{"compound": "Ca5SeS4", "space_group": "C2/m", "system": "at 300 K", "method": "r²SCAN", "50% quantile of the κL-weighted phonon frequency distribution [1/cm]": 82, "90% quantile of the κL-weighted phonon frequency distribution [1/cm]": 191}
{"compound": "hexagonal La₃IrPt₂Sn₃", "space_group": "P6̄2m", "method": "r²SCAN", "resistivity–mean free path product along the worst axis [×10⁻¹⁶ Ω m²]": 42.0}
{"compound": "tetragonal cupric oxide", "space_group": "P4₂/mmc", "system": "-2.4% axial strain in the [100] direction", "method": "HSE", "remark": "without LO-TO splitting", "highest phonon wavenumber at q = 0 (without LO–TO splitting) [1/cm]": 526, "measured": "unstrained CuO (monoclinic (tenorite), C2/c): highest zone-centre phonon 625 cm⁻¹ (powder, 300 K, Raman spectroscopy)"}
{"compound": "Y2TaRu5Si2", "space_group": "P4/mbm", "method": "r²SCAN", "resistivity–mean free path product along the worst axis [×10⁻¹⁶ Ω m²]": 38.0}
{"compound": "tetragonal La₄IrS₃", "space_group": "I4/mmm", "method": "r2SCAN+rVV10", "mean ε2 over 800–2500 nm (interband only, no Drude term)": 7.8}
{"compound": "orthorhombic K₃RuO₃", "space_group": "Cmcm", "method": "HSE", "max abs(m) in Ru atomic spheres [μ_B]": 0.51, "max abs(m) in O atomic spheres [μ_B]": 0.12}
{"compound": "ZrTiO4", "space_group": "P21212", "method": "r²SCAN", "pressure derivative of the band gap [meV/GPa]": 21.7, "calculated change in band gap per unit volumetric strain [eV]": -4.51, "calculated volume deformation potential of the minimum direct band gap [eV]": -4.51, "bulk modulus [GPa]": 208, "measured": "ZrTiO4 (columbite-type (alpha-PbO2), disordered cations, Pbcn): bulk modulus 144 GPa (ceramic, 300 K, high-pressure x-ray diffraction)"}
{"compound": "rhombohedral As₄Te₄ICl₃", "space_group": "R3m", "system": "light: 520, lifetime: 1, gap: HSE06, bands: semilocal", "method": "HSE06, with r2SCAN's spin-orbit correction", "calculated band-gap energy (Eg) in the PV cell [eV]": 1.40}
{"compound": "Fr2Sn(NH2)6", "space_group": "P-3", "method": "r²SCAN", "Vzz(Fr) [×10²¹ V/m²]": 14.3, "asymmetry parameter η of the Fr EFG tensor": 0.00, "Vzz(Sn) [×10²¹ V/m²]": -1.55, "asymmetry parameter η of the Sn EFG tensor": 0.00, "Vzz(N) [×10²¹ V/m²]": -6.65, "asymmetry parameter η of the N EFG tensor": 0.65}
{"compound": "C2H12Fe2N2O10P2", "space_group": "P21/c", "method": "r2SCAN+U+rVV10", "ΔHf [eV/atom]": -1.22}
{"compound": "cubic ScAuCuGa", "space_group": "F4̄3m", "system": "Ag(Cu), 1-in-8 replacement", "method": "HSE", "electronic density of states near the Fermi level (within about 0.4 eV) [states/eV per atom]": 0.265}
{"compound": "triclinic Pb₇Bi₄Te₁₃", "space_group": "P1̄", "system": "temperature: 600, bands: hse06, carriers: electrons, doping: 19", "method": "AMSET without the carriers' screening of phonons (r2SCAN's bands fitted to HSE06's, with spin-orbit coupling)", "ratio of POP to total scattering rate for electrons in the pristine crystal at T = 600 K [%]": 89, "Fröhlich scattering rate for electrons in the pristine material at 600 K [per ps]": 72.5, "S (AMSET, ne = 10¹⁹ cm⁻³, T = 600 K) [μV/K]": -182}